r2SCAN+D3(BJ)-ATM gives the (001) surface plane of Ca5Pd2 [C2/c, no. 15] (3.8 Å slab) an electronic density of states near the Fermi level (within about 0.2 eV) of 0.541 states/eV per atom.

As measured, unstrained UGe2 (Cmmm) has an ordered moment of 1.42 μB (for U). r²SCAN predicts that UGe2 [Cmmm, no. 65] (+4.5% (100) biaxial strain, out-of-plane dimension fixed) has an electronic density of states near the Fermi level (within about 0.2 eV) of 0.979 states/eV per atom, a spin polarization ratio near the Fermi energy of 45.78 % and a maximum atom-resolved spin moment of 2.205 μB.

PBEsol gives V5Al [Cmmm, no. 65] (in the Nb5Al lattice) an electronic density of states near the Fermi level (within about 0.2 eV) of 1.384 states/eV per atom.

PBEsol gives MgRh2CuB [P4/mmm, no. 123] (in the MgRh2PtB lattice) an electronic density of states near the Fermi level (within about 0.2 eV) of 0.195 states/eV per atom, a directionally averaged bare plasma frequency of 2.134 eV, an ω_p (basal plane) of 2.248 eV, a free-carrier plasma energy in the c direction of 1.885 eV, a mean ρ_0 × λ over crystal directions of 52.76 10⁻¹⁶ Ω m² and an ab-plane ρ × λ of 51.03 10⁻¹⁶ Ω m².

r2SCAN+rVV10 predicts that SnSe [Fmm2, no. 42] (at 1 GPa) has an electronic density of states near the Fermi level (within about 0.2 eV) of 0.104 states/eV per atom.

HSE06 predicts that BaPdGa6 [P4/mmm] (+2% biaxial strain in the (001) plane) has an electronic density of states near the Fermi level (within about 0.2 eV) of 0.300 states/eV per atom.

r2SCAN+SOC gives Zr4SnPN2 [P-6m2, no. 187] an electronic density of states near the Fermi level (within about 0.2 eV) of 0.322 states/eV per atom.

In experiments on unstrained PrRuSi (P4/nmm), the ordered moment is 2.67 μB (for Pr, neutron diffraction). r²SCAN predicts that PrRuSi [P4/nmm, no. 129] (in the PrNiSi lattice) (remark: 4f moments left out) has an electronic density of states near the Fermi level (within about 0.2 eV) of 0.770 states/eV per atom and a maximum atom-resolved spin moment of 0.000 μB.

vdW-DF2 predicts that Cu2Si [Immm, no. 71] (remark: doubtful: it relaxed to a cell whose proportions differ from the given one's by over 8%) has an electronic density of states near the Fermi level (within about 0.2 eV) of 0.323 states/eV per atom, an average electron speed at the Fermi level of 9.134 10⁵ m/s, a Hill shear modulus of 15.23 GPa, a polycrystalline Young's modulus (Hill) of 42.90 GPa, a Poisson's ratio from the Hill-averaged bulk and shear moduli of 0.408 and an aggregate compressional wave velocity V_P of 3.998 km s⁻¹.

r2SCAN-L predicts that Ti4Ni [I4/m, no. 87] (remark: doubtful: the average over energy may be far from the value at the Fermi level itself, and can even change the other way) has an electronic density of states near the Fermi level (within about 0.2 eV) of 1.349 states/eV per atom.

PBEsol predicts that CsCd4Bi3 [P4/mmm, no. 123] (uniaxial [110] strain of +2.4%, laterally clamped) has an electronic density of states near the Fermi level (within about 0.2 eV) of 0.218 states/eV per atom, an energy difference ΔE with respect to the unstrained lattice of 1.565 meV atom⁻¹ and a stress along the uniaxial loading direction (positive for tension) of 0.824 GPa.

r²SCAN gives NiTe2 [P63/mmc] an electronic density of states near the Fermi level (within about 0.2 eV) of 0.530 states/eV per atom.

r2SCAN+rVV10 gives ScRuCoP2 [I-4m2, no. 119] an electronic density of states near the Fermi level (within about 0.2 eV) of 0.406 states/eV per atom.

In experiments on CuMnAs (tetragonal Cu2Sb type, P4/nmm), the ordered moment is 3.6 μB (film, for Mn, 300 K, neutron diffraction). BLYP predicts that CuMnAs [P4/nmm, no. 129] (-3% isotropic strain within the (001) plane) (remark: not the ground state) has an electronic density of states near the Fermi level (within about 0.2 eV) of 0.692 states/eV per atom, a spin polarization ratio near the Fermi energy of -18.90 % and a maximum atom-resolved spin moment of 2.307 μB.

r²SCAN predicts that SrBaAl2 [Amm2, no. 38] has an electronic density of states near the Fermi level (within about 0.2 eV) of 1.008 states/eV per atom, an average electron speed at the Fermi level of 2.693 10⁵ m/s, a directionally averaged bare plasma frequency of 2.650 eV and a mean ρ_0 × λ over crystal directions of 22.44 10⁻¹⁶ Ω m².

LAK predicts that CaYAg2Ga4 [Amm2, no. 38] (under uniaxial strain of -4.5% in the [100] direction) has an electronic density of states near the Fermi level (within about 0.2 eV) of 0.270 states/eV per atom.

rev-vdW-DF2 predicts that a (110)-oriented film of Ti2NbRu3 (approx. thickness: 9 Å, orientation: {110} (parent cubic basis)) has an electronic density of states near the Fermi level (within about 0.2 eV) of 0.710 states/eV per atom.

vdW-DF3-opt1 gives Hf2S2SeTe [P3m1, no. 156] an electronic density of states near the Fermi level (within about 0.2 eV) of 0.241 states/eV per atom.

vdW-DF3-opt2 predicts that Cr2CP2 [C2/m, no. 12] (in the V2CP2 lattice) has an electronic density of states near the Fermi level (within about 0.2 eV) of 0.871 states/eV per atom.

PBEsol gives GaAlNAs [R3m, no. 160] (shear strain of +1.2% between the [0001] and [11-20] directions) an electronic density of states near the Fermi level (within about 0.2 eV) of 0.161 states/eV per atom, an average electron speed at the Fermi level of 5.198 10⁵ m/s, a directionally averaged bare plasma frequency of 2.970 eV, a mean ρ_0 × λ over crystal directions of 32.29 10⁻¹⁶ Ω m², an energy difference ΔE with respect to the unstrained lattice of 0.266 meV atom⁻¹ and a shear stress component of 0.445 GPa.

PBEsol gives KAl6 [Pm-3m, no. 221] an electronic density of states near the Fermi level (within about 0.2 eV) of 0.605 states/eV per atom, a C11 of 60.05 GPa, a C12 of 15.79 GPa and a C44 of -0.09 GPa.

PBEsol+SOC predicts that the (100) surface of CoPtCu2 [I4/mmm] (3.6 Å film) has an electronic density of states near the Fermi level (within about 0.2 eV) of 1.417 states/eV per atom, a maximum atom-resolved spin moment of 1.986 μB and a largest orbital moment magnitude on any atom of 0.126 μB.

HSE06 gives Ti4LiCu [Cmmm, no. 65] (in the Zr4LiCu lattice) an electronic density of states near the Fermi level (within about 0.2 eV) of 0.532 states/eV per atom.

MS-B86bl predicts that LaNb2Ru3 [P4/mmm, no. 123] (+2.4% isotropic strain within the (100) plane) has an electronic density of states near the Fermi level (within about 0.2 eV) of 0.669 states/eV per atom.

HSE06 gives the (10-10) surface plane of ZrRh3Ge2 [P6_3/mmc, no. 194] (3.7 Å slab) an electronic density of states near the Fermi level (within about 0.2 eV) of 0.525 states/eV per atom.

r2SCAN+SOC predicts that Ti2AlSi2 [Immm] has an electronic density of states near the Fermi level (within about 0.2 eV) of 0.479 states/eV per atom.

AM05 gives Pt2Pd3Si4 [P3m1] an electronic density of states near the Fermi level (within about 0.2 eV) of 0.411 states/eV per atom.

PBEsol gives Pd2B [P6_3/mmc, no. 194] an electronic density of states near the Fermi level (within about 0.2 eV) of 0.521 states/eV per atom.

HSEsol gives Mg3Sr [Fm-3m, no. 225] (remark: doubtful: the k-mesh, or the interpolation on it, may be too coarse) an electronic density of states near the Fermi level (within about 0.2 eV) of 0.512 states/eV per atom and an average electron speed at the Fermi level of 6.513 10⁵ m/s.

As measured, FeGe (P6/mmm) has an ordered moment of 1.6 μB (single crystal, for Fe, 4.2 K, single-crystal neutron diffraction). HSE06 gives kagome FeGe an electronic density of states near the Fermi level (within about 0.2 eV) of 0.302 states/eV per atom, a spin polarization ratio near the Fermi energy of -8.54 % and a maximum atom-resolved spin moment of 2.916 μB.

PBEsol predicts that RuRh3Pt4 [P4/mmm, no. 123] (in the RuRh3Al4 lattice) has an electronic density of states near the Fermi level (within about 0.2 eV) of 1.297 states/eV per atom.

PBEsol predicts that HfAu2 [P6/mmm, no. 191] (in the HfCu2 lattice) has an electronic density of states near the Fermi level (within about 0.2 eV) of 0.412 states/eV per atom and an average electron speed at the Fermi level of 6.594 10⁵ m/s.